Computed values

1. Ba2AuSn intermetallic (P4/mmm, No. 123): r²SCAN unscreened plasma energy of free electrons 4.01 eV, least unscreened plasma energy over polarisations 2.42 eV, lowest plasmon 9.45 eV, plasmonic quality −ε1/ε2 at 633 nm 0.12, sunlight absorbed by an opaque piece 45 %, daylight through a 10 nm film 33 %
2. CaYAl4 intermetallic (F-43m, No. 216): r²SCAN shear modulus 55.9 GPa, Young's modulus 133 GPa, Poisson ratio 0.19, density 3.18 g/cm³, hydrostatic bulk modulus 72.7 GPa, universal anisotropy index 0.02
3. Zr8C3N3S2 (P-3m1, No. 164): r²SCAN wavelength (dip in reflectance) 460 nm, reflectance (dip in reflectance) 36 %
4. cesium dysprosium beryllium selenide (CsDyBeSe3) (P2_1/m, No. 11): r2SCAN+rVV10 mean Bader charge (Cs) 0.81 e, mean Bader charge (Dy) 1.88 e, mean Bader charge (Be) 1.63 e, mean Bader charge (Se) -1.44 e
5. Y4PdSn3 intermetallic (Pmm2, No. 25): r²SCAN permittivity at 633 nm (ε1) 0.33, permittivity at 633 nm (ε2) 13
6. CuCr(NH3)4O4 (C2/c, No. 15): r2SCAN+U+rVV10 electrons per atom (filled shells, Cu 3d) 9.3, band centre from the valence band top (filled shells, Cu 3d) -3.27 eV, electrons per atom (filled shells, Cr 3d) 3.9, band centre from the valence band top (filled shells, Cr 3d) -4.35 eV, electrons per atom (filled shells, O 2p) 4.8, band centre from the valence band top (filled shells, O 2p) -2.86 eV
7. YNiSn intermetallic (Pnma, No. 62), (100) facet, no spin: r²SCAN surface energy 1.39 J/m2
8. scheelite-type YVO4: r2SCAN+D3(BJ) lowest optical phonon at the zone centre (negative if imaginary) 153.6 cm⁻¹, mean electronic relative permittivity 4.617, long-wavelength refractive index (mean over directions) 2.149, birefringence (extraordinary less ordinary index) -0.092 [measured: YVO4 (I41/amd): size of the birefringence = 0.2268 (single crystal, at 589 nm, positive uniaxial); YVO4 (tetragonal, I41/amd): refractive index = 2.1 (single crystal, average index)]
9. ErCu4Au intermetallic (F-43m, No. 216): r²SCAN mean Bader charge (Er) 1.63 e, mean Bader charge (Cu) -0.19 e, mean Bader charge (Au) -0.86 e
10. cadmium zinc sulfide (Cd2ZnS3) (Imm2, No. 44), N_S defect, site 2b at 0 0.5 0.72: r2SCAN with HSE06 band edges transition level above valence band (0/-1) 0.46 eV, transition level below conduction band (0/-1) 1.90 eV
11. C15H12Br2N2O3 (Cc): r2SCAN+rVV10 hole mass (along b) 10 m_e, hole mass (at 21° from [101]) 11 m_e, hole mass (at 19° from [10−1]) 23 m_e
12. indium aluminum vanadium fluoride (InAlVF6) (P312, No. 149): HSE electronic permittivity 2.37, refractive index 1.54, birefringence 0.001, reflectance below the gap 0.045, electronic polarisability 10.6 Å³ per formula unit
13. copper indium aluminum telluride (Cu2InAlTe4) (I-4, No. 82), Mg_Al defect, in the growth that favours it most: r2SCAN+rVV10 with HSE06 band edges formation energy with Fermi level at valence band top (charge 0) 0.69 eV, formation energy with Fermi level at valence band top (charge -1) 0.74 eV
14. Bi3In4S10 (P-1), O on S's site, site 2i at 0.38 0.38 0.48, in the growth that favours it most: r2SCAN with HSE06 band edges (remark: further charges may be stable) formation energy with Fermi level in mid gap 0.68 eV
15. AgAu7Ga2Sn2 intermetallic (I4/mmm, No. 139): r²SCAN resistivity times mean free path along worst axis 37.0 ×10⁻¹⁶ Ω m²
16. ruthenium oxide (Ru2O5) (C2/m, No. 12): GGA-PBEsol lowest optical phonon at the zone centre (negative if imaginary) 171.9 cm⁻¹
17. Th3P4-type Zr3N4, on the r2SCAN structure: r2SCAN with independent particles and HSE06's gap, where absorption reaches 1 per μm theoretical optical gap 2.52 eV [measured: band gap = 1.6 eV (cubic (c-Zr3N4))]
18. Ta3Cr intermetallic (Immm, No. 71): MACE-MPA-0 (machine-learned potential) volume 16.5 Å³/atom
19. Ta3RhBe8 intermetallic (P3m1, No. 156): r²SCAN mean Bader basin volume (Ta) 16.8 Å³, mean Bader basin volume (Rh) 21.4 Å³, mean Bader basin volume (Be) 7.3 Å³
20. Sr8Bi5Te (I-4): r2SCAN+rVV10 volume 36.5 Å³/atom
21. barium zinc arsenide (BaZn2As2) (P-3m1, No. 164), -1% biaxial strain in the (0001) plane: TPSSh theoretical smallest direct gap 1.014 eV, median energy of the optical transitions 3.984 eV
22. sodium lithium rhenium bromide (NaLiReBr6) (P-31c, No. 163): r2SCAN+rVV10 energy above hull 20 meV/atom, cohesive energy 3.19 eV/atom, density 4.76 g/cm³, formation energy with spin-orbit coupling -1.000 eV/atom
23. YScPdGa intermetallic (Amm2, No. 38): r²SCAN bulk modulus 82 GPa
24. terbium iridium silicide (TbIrSi) (Pnma, No. 62), (001) facet, Tb-terminated, with Si beneath: r²SCAN work function 2.62 eV
25. potassium magnesium rhodium fluoride (KMgRhF6) (Imma, No. 74): r²SCAN energy above hull 16 meV/atom, cohesive energy 4.25 eV/atom, density 3.46 g/cm³
26. epsilon1-Cu3Ge (Pmmn, No. 59): r²SCAN thermal pressure at 300 K (a) 7.8 MPa/K, thermal pressure at 300 K (b) 8.0 MPa/K, thermal pressure at 300 K (c) 8.0 MPa/K
27. tantalum sulfide (Ta2S) (P4/nmm, No. 129): rev-vdW-DF2 volume 16.9 Å³/atom [measured: Ta2S (Pbcm): volume = 17.35 Å³/atom (diffraction)]
28. rubidium scandium oxide (RbSc15O4) (P-6m2, No. 187): GGA-PBEsol (remark: the magnetic order is undecided) magnetic moment 0.07 μB/atom
29. BaGe2O5 (Cmce, No. 64), (001) facet, Ba-terminated, with 2 O beneath: r²SCAN tensile surface stress averaged over directions 0.3 N/m
30. Nb5W4Mo intermetallic (P4/mmm, No. 123): r²SCAN elastic constant (C11) 394 GPa, elastic constant (C12) 163 GPa, elastic constant (C13) 164 GPa, elastic constant (C33) 390 GPa, elastic constant (C44) 59.7 GPa, elastic constant (C66) 60.0 GPa
31. In2Si2O7 (C2/m): GW (G0W0@r2SCAN) theoretical band gap 5.71 eV
32. ZnNi3B4O10 (P1, No. 1): r2SCAN+U Neel temperature 31 K, mean field temperature 46 K, Curie Weiss temperature 22 K, magnon bandwidth 17 meV, fastest magnon speed 2.1 km/s, slowest magnon speed 1.5 km/s